Simulation summary

r2SCAN gives Ba3CaMg2 in P4/mmm a bulk modulus K of 14 GPa.

r2SCAN gives zinc selenite in Pbca, no. 61 a bulk modulus K of 57 GPa.

PBEsol predicts that CoNiGa2 in P4mm has a bulk modulus K of 188 GPa.

r2SCAN predicts that Co2Ga9Sc3 in Immm, no. 71 has a bulk modulus K of 105 GPa.

r2SCAN predicts that Cu3Ga in P6_3/mmc, no. 194 has a bulk modulus K of 150 GPa.

vdW-DF2 gives BrTeY in P4/nmm, no. 129 a bulk modulus K of 50 GPa.

r2SCAN predicts that W4Fe3 in P6/mmm has a bulk modulus K of 256 GPa.

r2SCAN predicts that La2Rh5Cu5 in Pmmm has a bulk modulus K of 151 GPa.

r2SCAN+rVV10 gives Ba4ORbSb3 in I4/mcm, no. 140 a bulk modulus K of 28 GPa.

r2SCAN predicts that B4ReRu in P-6m2, no. 187 has a bulk modulus K of 334 GPa.

PBEsol gives Be2MgS5Zn2 in R3m, no. 160 a bulk modulus K of 78 GPa.

r2SCAN+rVV10 predicts that BaPbSr2Te4 in Pmmm, no. 47 has a bulk modulus K of 37 GPa.

r2SCAN predicts that ZrCr5P3 in P21/m has a bulk modulus K of 137 GPa.

r2SCAN+U gives MgMn4O22Si8 in P1, no. 1 a bulk modulus K of 80 GPa.

r2SCAN predicts that alpha′-CoFe has a bulk modulus K of 201 GPa. When it is measured, the bulk modulus is 188 GPa (300 K).

PBEsol gives AgPSe in Pnma, no. 62 a bulk modulus K of 59 GPa.